Simulation summary

According to HSE06 hybrid DFT, MnSc7Br12 (space group R-3) has a theoretical min. direct gap of 0.36 eV.
At the r²SCAN+U level, BeCoSi2O6 (space group Ibam) shows a theoretical min. direct gap of 4.00 eV.
According to HSE06 hybrid DFT, OsLi2CsCl8 (space group P-1) has a theoretical min. direct gap of 1.66 eV.
At the HSE06 hybrid DFT level, NpGdO5 (space group C2/c) shows a theoretical min. direct gap of 3.02 eV and a theoretical band-gap energy (incl. SOC) of 2.67 eV.
At the r²SCAN+rVV10 level, Sn3Ba2Sb6 (space group Pnma) shows a theoretical min. direct gap of 0.22 eV and a theoretical band-gap energy (incl. SOC) of 0.12 eV.
At the r²SCAN+U level, V2O3F (space group Pmma) shows a theoretical min. direct gap of 0.83 eV.
At the HSE06 hybrid DFT level, Sr4GeN4 (space group C2/c) shows a theoretical min. direct gap of 2.08 eV and a theoretical band-gap energy (incl. SOC) of 1.98 eV.
According to HSE06 hybrid DFT, alpha-LiAlO2 (space group R-3m) has a theoretical min. direct gap of 8.53 eV and a theoretical band-gap energy (incl. SOC) of 8.42 eV.
At the HSE06 hybrid DFT level, C14H12O4 (space group P-1) shows a theoretical min. direct gap of 3.44 eV and a theoretical band-gap energy (incl. SOC) of 3.44 eV.
At the r²SCANh level, L21 AlTaRu2 shows a theoretical min. direct gap of 0.94 eV, a crystallographic density Dx of 11.82 g/cm3 and an energy relative to the most stable decomposition products of -239 meV/atom.
At the HSE06 hybrid DFT level, C4H14GaN (space group Pnma) shows a theoretical min. direct gap of 6.73 eV and a theoretical band-gap energy (incl. SOC) of 6.63 eV.
At the HSE06 hybrid DFT level, low-cristobalite GaPO4 shows a theoretical min. direct gap of 6.63 eV and a theoretical band-gap energy (incl. SOC) of 6.63 eV. In the lab, GaPO4 (P3121) shows a band gap of 7.1 eV.
According to r2SCAN meta-GGA, TaCa7Si2N9 (space group P2_1/m) has a theoretical min. direct gap of 2.54 eV and a theoretical band-gap energy (incl. SOC) of 2.54 eV.
At the HSE06 hybrid DFT level, Al3TmC3 (space group P6_3/mmc) (remark: 4f levels left out) shows a theoretical min. direct gap of 1.93 eV.
At the HSE06 hybrid DFT level, NbFeSb (space group F-43m) shows a theoretical min. direct gap of 2.12 eV.
At the HSE06 hybrid DFT level, Os2Rb3CsO8 (space group P-3m1) shows a theoretical min. direct gap of 2.55 eV.